Computed values

Compound, Space group, Case, experiment, Functional, Remark, Result
C₁₅H₁₀BF₂NO, P1̄, -, -, r2SCAN+rVV10, -, elastic constant (C24) 0.6 GPa; elastic constant (C25) -0.7 GPa; elastic constant (C26) -4.0 GPa; elastic constant (C34) 1.7 GPa; elastic constant (C35) -7.6 GPa; elastic constant (C36) -0.9 GPa
Cd₅ZnS₄Te₂, P3m1, -, -, MS-PBEl, -, calculated gap between filled and empty levels 0.137 eV
Pb2SiSe4, P21/c, -, -, r2SCAN+rVV10, -, gap slope with pressure -184 meV/GPa; calculated gap slope with log volume 3.72 eV; calculated least direct gap slope with log volume 4.04 eV; hydrostatic bulk modulus 20.2 GPa
Ti2S, Pnnm, at 300 K, -, DFT-r2SCAN, -, frequency below which heat is carried in 100 nm grains (50%) 130 cm-1; frequency below which heat is carried in 100 nm grains (90%) 211 cm-1
KMn₂VCl₈, C2/m, -, -, r2SCAN+U+rVV10, -, distance to the next valence band of its spin 0.00 eV
C4H12BKO12Sr, P1, -, -, r2SCAN+rVV10, -, hole mass (at 23° from [101]) 6.6 m_e; hole mass (at 21° from [1−1−1]) 12 m_e; hole mass (at 19° from b) 37 m_e
Sr₂MgRh₄Sn₃, P4̄m2, -, -, DFT-r2SCAN, -, states at the Fermi level per eV per atom of its element (Sr 4d) 0.35; states at the Fermi level per eV per atom of its element (Rh 4d) 0.41; states at the Fermi level per eV per atom of its element (Sn 5s) 0.051; states at the Fermi level per eV per atom of its element (Sn 5p) 0.41
Hf₂SnB, P6₃/mmc, -, -, DFT-r2SCAN, -, volume 18.6 Å³/atom
Y₂Ru₃Ge, R3̄m, -, -, DFT-r2SCAN, -, Curie Weiss temperature 719 K
VPd6Pt2, Fmmm, -, -, DFT-r2SCAN, -, colour CIELAB (L*) 89; colour CIELAB (a*) 1; colour CIELAB (b*) 2; colour CIELAB (C*) 2
ScTi2Ni4Ge4, Immm, -, -, DFT-r2SCAN, -, "electrons per atom (filled shells, Ge 4s) 1.4; band centre from the Fermi level (filled shells, Ge 4s) -9.63 eV; electrons per atom (filled shells, Ge 4p) 3.3; band centre from the Fermi level (filled shells, Ge 4p) -3.79 eV"
Pna21 MgSiN2(010) on Pnma GeS(001), -, -, -, r2SCAN+rVV10 with HSE06 band edges, -, valence offset (film less substrate) -2.22 eV; conduction offset (film less substrate) 1.68 eV
fluorite ThO₂, -, -, volume 14.63 Å³/atom (diffraction), r2SCAN+D4, -, volume 14.6 Å³/atom
Cs2ZnAt4, P21/m, "At vacancy, site 4f at 0.45 0.51 0.71", -, r2SCAN+rVV10 with HSE06 band edges, -, emission width at 300 K (hole capture at charge 0) 0.63 eV
C20H14N2O8, P-1, at 2 GPa, -, r2SCAN+D3(BJ), doubtful: two programs disagree under rVV10, shortest distance from O to its first shell of neighbours 1.034 Å
CrB/AlN(101̄0) Schottky junction, -, -, -, r2SCAN with HSE06 band edges, this method failed its lab check, electron barrier 2.55 eV; hole barrier 3.05 eV
Ba₃Al₂Si₄, C2/m, -, -, DFT-r2SCAN, -, shear modulus 36.5 GPa; Young's modulus 88.1 GPa; Poisson ratio 0.21; density 4.08 g/cm³; hydrostatic bulk modulus 49.3 GPa; universal anisotropy index 0.52
CeAm2N3, Immm, -, -, DFT-r2SCAN, -, "electrons per atom (filled shells, Ce 5d) 1.6; band centre from the Fermi level (filled shells, Ce 5d) -2.78 eV; electrons per atom (filled shells, Ce 4f) 0.9; band centre from the Fermi level (filled shells, Ce 4f) -1.34 eV; electrons per atom (filled shells, Am 6d) 1.4; band centre from the Fermi level (filled shells, Am 6d) -2.64 eV"
W₃O₈I₂, C2/c, -, -, r2SCANh, -, formation energy -1.90 eV/atom
Rb₃Hg₂F₇, I4/mmm, -, -, DFT-HSE06, -, calculated least direct gap 4.68 eV; calculated band gap with spin-orbit coupling 2.90 eV; calculated least direct gap with spin-orbit coupling 4.55 eV
Au₄In₂BiSb, I4/mmm, -, -, DFT-r2SCAN, -, formation energy -0.10 eV/atom
Sr₂PtAgZn₆, C2/m, -, -, DFT-r2SCAN, -, mean Bader charge (Sr) 1.41 e; mean Bader charge (Pt) -1.30 e; mean Bader charge (Ag) -0.66 e; mean Bader charge (Zn) -0.14 e
C₁₀H₈FNO₂S, P1̄, -, "volume 10.51 Å³/atom (113 K, diffraction)", HSE06+D3, -, volume 10.4 Å³/atom
YCo₄Sn, Cmmm, -, -, r2SCAN+rVV10, -, net magnetic moment 1.15 μB/atom